DFT results

Formula & Symmetry & Case & Functional & Remark & Result & observed \\
\hline
UAg2F6 & P-62m & - & GAM & - & Debye temperature from elastic constants 184.1 K & - \\
Zr3GeO8 & I-42m & - & mTASK & - & theoretical direct band gap 5.691 eV & - \\
CdRu2Sc3 & P4/mmm & - & r²SCAN & - & Vzz at the Ru nucleus 3.52 ×10²¹ V/m²; asymmetry parameter of the electric field gradient at Ru 0.00; magnitude of the Ru quadrupole coupling constant 39.1 MHz; highest zero-field quadrupole resonance frequency of the Ru nuclei 11.7 MHz; Vzz at the Cd nucleus -3.59 ×10²¹ V/m²; asymmetry parameter of the electric field gradient at Cd 0.00 & - \\
NaZnP & P4/nmm & - & r²SCAN & - & bulk modulus B0 49 GPa & - \\
anti-ThCr2Si2-type BiEr2O2 & - & - & GGA-PBEsol & - & unit cell dimension a 3.784 Å; ρ 9.618 g/cc; average nearest-neighbour interatomic distance 2.467 Å & a = 3.845 Å (powder) \\
CoCu6Ga8 & Pm-3m & - & r²SCAN & - & ρ 8.17 g/cc; energy above the lowest-energy combination of other phases 130 meV/atom; cohesive energy of the solid 3.40 eV per atom; DOS at the Fermi level 0.28 per eV per atom & - \\
InCdAgS3 & Cm & - & r2SCAN with spin–orbit coupling & The undoped crystal's own electrons and holes change the coefficient by 10 μV/K or more up to 10¹⁸ per cm³ at 600 K and up to 10¹⁹ at 900 K, and the second set's often at heavier doping and lower temperature too. Those values, of which some even have their sign reversed, hang on the gap, and on giving electrons and holes the same relaxation time. r2SCAN usually makes a gap too narrow. HSE06 gives these bands a gap of 1.25 eV & intrinsic σ/τ along the most conductive axis at 600 K 0.024 ×10¹⁸ per Ω m s; intrinsic σ/τ along the most conductive axis at 900 K 0.28 ×10¹⁸ per Ω m s; undoped σ/τ along the second-best conducting axis at 600 K 0.016 ×10¹⁸ per Ω m s; undoped σ/τ along the second-best conducting axis at 900 K 0.18 ×10¹⁸ per Ω m s; undoped σ/τ along the least conducting axis at 600 K 0.015 ×10¹⁸ per Ω m s; undoped σ/τ along the least conducting axis at 900 K 0.17 ×10¹⁸ per Ω m s & - \\
alpha-SrSiO3 & C2/c & - & r²SCAN & - & pressure coefficient of the highest-frequency mode 7.2 cm-1/GPa; Grüneisen parameter of the highest-frequency mode 0.49; smallest Gruneisen parameter of phonon modes at 50 cm-1 and above -0.06; K 78 GPa & SrSiO3 (Pm-3m): bulk modulus 211 GPa (diamond-anvil cell P-V data) \\
Au5Ge2Sb2 & C2/m & - & r²SCAN & - & interband ε2 at 0.5 eV 94; interband ε2 at 0.75 eV 61; interband ε2 at 1 eV 44; interband ε2 at 1.25 eV 35; interband ε2 at 1.5 eV 31; interband ε2 at 2 eV 20 & - \\
BaEr2ZnO5 & Pnma & - & r²SCAN & - & volume 13 Å³/atom & volume 13.61 Å³/atom (diffraction) \\
ScInF6 & R-3 & (01-12) surface, ending in half a plane of F over 2 F and ScIn, from the bulk band edges & HSE & - & CBM depth below vacuum 3.9 eV & - \\
CaSrTe2 & P4/mmm & - & r2SCAN+rVV10 & - & largest phonon frequency in the Brillouin zone 195 cm-1; maximum longitudinal phonon frequency at the Gamma point 194 cm-1; mean phonon frequency 110 cm-1; Debye characteristic temperature from the first moment of the phonon spectrum 210 K; width of the largest phonon bandgap 0 cm-1; zero-point energy 20.4 meV/atom & - \\
(001) Sc2S3 surface & Fddd & top layer ScS2, then Sc2S2, from the bulk band edges & r²SCAN & - & CBM depth below vacuum 4.2 eV & - \\
CaSrTeSe & R3m & missing tellurium atom (VTe) & r2SCAN+rVV10 with HSE06 band edges & further charges may be stable & (+2/+1) CTL above the VBM 1.13 eV; (+2/+1) CTL below the CBM 1.28 eV; (+1/0) CTL above the VBM 2.08 eV; (+1/0) CTL below the CBM 0.33 eV & - \\
Ge2Te3 & - & 2D sheet & r²SCAN & - & unit cell dimension a 6.964 Å; thickness excluding van der Waals radii 3.773 Å & - \\
Fe2IrB & Cmcm & - & r²SCAN & - & orbital-resolved DOS at EF for Fe 3d (eV⁻¹ per Fe atom) 0.52; orbital-resolved DOS at EF for Ir 5d (eV⁻¹ per Ir atom) 0.41; orbital-resolved DOS at EF for B 2p (eV⁻¹ per B atom) 0.16 & - \\
Ru5Si3 & Pbam & neutral missing ruthenium atom (VRu), at (0.16, 0.27, 0), Wyckoff 4g, in the Ru-rich regime & r²SCAN & - & unrelaxed formation energy E_f 1.68 eV; ΔM_tot 0.0 μB & - \\
a-As–Se–S (5 at.% As, 51 at.% Se and 44 at.% S) & - & - & r2SCAN+rVV10 & a learned potential made the glass & mass density 3.31 g/cc & - \\
TiVCr & I4mm & - & r²SCAN & - & orbital-resolved DOS at EF for Ti 3d (eV⁻¹ per Ti atom) 0.83; orbital-resolved DOS at EF for V 3d (eV⁻¹ per V atom) 0.91; orbital-resolved DOS at EF for Cr 3d (eV⁻¹ per Cr atom) 0.54 & - \\
tetragonal WCaSr2O6 & - & self-trapped hole (STH) & r²SCAN & The perfect crystal gains by a distortion that a defect or a carrier set off in another calculation, so it is probably unstable at 0 K, and these numbers are for the undistorted form & trapping energy E_trap 0.90 eV; level position above the VBM 2.42 eV; distortion energy E_dist 1.46 eV & - \\
(010) GaFeCa2O5 surface & Pnma & top layer a half-occupied layer of O, then Ca, from the bulk band edges & r2SCAN+U & - & valence band maximum below the vacuum level 4.7 eV & - \\
CaYIrO6 & P-31c & - & r²SCAN & - & mean-field ordering temperature 196 K; ΘCW 196 K; magnon band width 74 meV & - \\
W2ZrO8 & P213 & calcium interstitial defect (Ca_{i}) & the study of a defect (r2SCAN, against HSE06's band edges) & - & energy of formation of the defect with the Fermi energy at the gap centre, in the growth limit that favours it 0.39 eV; interstitial E_f at EF = Eg/2 (elemental chemical potential) -5.32 eV & - \\
Fe4YCa2SbO12 & P-1 & - & r2SCAN+U & - & volume 12 Å³/atom & - \\